r²SCANh gives Y4Bi4PdSn7O28 [P1] a magnetic moment of 0.00 μB/atom.
PBEsol gives Sr2CaGa2P4 [P1] (under uniaxial strain of +1% in the [100] direction) a computed band gap of 1.00 eV.
r2SCAN gives KAg2PTe4 [I-42m] a lowest optical phonon at the zone centre (negative if imaginary) of -27.96 cm⁻¹.
r2SCAN gives Pd8ZnP2 [C2/m] a reflectance (450 nm) of 53 %, a reflectance (550 nm) of 54 %, a reflectance (633 nm) of 57 % and a reflectance (650 nm) of 58 %.
PET-OMat-S (machine-learned potential) gives the Ti5Sn (1 0 0) surface [Cmmm] (6.0 Å thick) a surface energy of 1.55 J/m2.
r2SCAN gives ZnAl2Se4 [I-42m] a bulk over shear modulus of 1.69, a longitudinal sound speed of 4.39 km/s, a transverse sound speed of 2.52 km/s, a mean sound speed of 2.80 km/s, a Debye temperature of 289 K and a minimum lattice thermal conductivity of 0.63 W/(m K).
r2SCAN predicts that Ru2ZrSi [Fm-3m] has an energy above hull of 0.0 meV/atom, a cohesive energy of 6.53 eV/atom and a density of 9.06 g/cm³.
As measured, BaSiN2 (Cmce) has a volume of 15.09 Å³/atom (150 K, diffraction). r2SCAN predicts that BaSiN2 [Cmce] has a volume of 15.2 Å³/atom.
r²SCAN+U predicts that CoCrF6 [P-1] has a magnetisation of 0.13 T.
LDA predicts that Sn2PbSi [P-6m2] (under uniaxial strain of -2% in the [0001] direction) (remark: doubtful) has a density of states within about 0.2 eV of the Fermi level of 0.186 states/eV per atom.
r²SCAN+U gives Tl4AgNp3O12 [Im-3m] a sizes of spin moments (with spin-orbit coupling, Ag) of 0.20 μB and a sizes of spin moments (with spin-orbit coupling, Np) of 0.97 μB.
r2SCAN gives Y3Cu8Zn [R3m] a states at the Fermi level of 0.62 per eV per atom.
rev-vdW-DF2 predicts that Sn2WSe2 [P63/mmc] has a formation energy of -0.27 eV/atom.
r²SCAN+rVV10 shifted to the HSE06 gap gives MgBr2·H2O [Pnma] a refractive index at long wavelengths of 1.74, an electronic permittivity of 3.02, a refractive index at 589 nm of 1.77, a birefringence at long wavelengths of 0.018, a birefringence at 589 nm of 0.020 and a Abbe number of 41.
r²SCAN+U+rVV10 shifted to the HSE06 gap gives Cs3VCl6 [P21/c] a refractive index at long wavelengths of 1.66, an electronic permittivity of 2.77, a refractive index at 589 nm of 1.69, a birefringence at long wavelengths of 0.006, a birefringence at 589 nm of 0.008 and a Abbe number of 34.
r2SCAN gives NiPdCu2 [P4/mmm] a magnetic moment of 0.00 μB/atom.
r2SCAN predicts that Ba3Zn3N4 [Cm] (ISPIN = 1) has a volume of 20.6 Å³/atom.
r²SCAN with HSE06 band edges predicts that a H interstitial defect in Lu2WO6 [P2/c] (Δμ at the growth limit of lowest defect ΔHf) has a formation energy with Fermi level in mid gap of 0.15 eV.
r²SCAN+rVV10 gives a Bi dopant on a Cu site (site 1 of 2) in enargite-type Cu3SbS4 (substitution level 1/12) a substitution energy of 1.11 eV.
r2SCAN predicts that MnRhZn6 [P-6m2] has a states at the Fermi level of 0.30 per eV per atom.
r²SCAN+U gives CuRuO4 [P21/c] a field gradient Vzz (Cu) of 13.6 ×10²¹ V/m², a field gradient's asymmetry (Cu) of 0.95, a quadrupole coupling size (Cu) of 72.3 MHz, a highest NQR line (Cu) of 41.3 MHz, a field gradient Vzz (Ru) of 12.4 ×10²¹ V/m² and a field gradient's asymmetry (Ru) of 0.99.
r2SCAN gives Cs2KBi2Br9 [P-3m1] a r2SCAN gap without the coupling of 2.77 eV.
r2SCAN gives TlBa2SbO6 [Fm-3m] a bulk modulus of 134 GPa.
When ZrIrSb (F-43m) is measured, the thermal conductivity is 9.3 W/(m K) (polycrystal, 97% dense, 300 K, laser flash). PET-OMAD-S (machine-learned potential) gives half-Heusler ZrIrSb a lowest optical phonon at the zone centre (negative if imaginary) of 161.7 cm⁻¹, a mean lattice thermal conductivity at 300 K of 14.99 W/(m K) and a mean lattice thermal conductivity at 300 K with a single isotope of each element of 15.31 W/(m K).